Co-In compound CoIn (#191), (10-11)-oriented surface, 10.4 Å thin film | r²SCAN+rVV10 | total magnetic moment per atom 0.79 Bohr magnetons per atom
strontium manganese molybdenum oxide Sr3Mn2MoO9 (#164) | r²SCAN+U | total magnetic moment per atom 0.53 Bohr magnetons per atom
Fe3Sn2 (R-3m), -1.5% biaxial strain in the (0001) plane | PBEsol | total magnetic moment per atom 1.18 Bohr magnetons per atom [experiment: Fe3Sn2 (R-3m): net moment = 1.26 μB/atom (roughly, at 5 K, by magnetometry, on a single crystal)]
YCrMoN4 (Cmcm) | r2SCAN | total magnetic moment per atom 0.00 Bohr magnetons per atom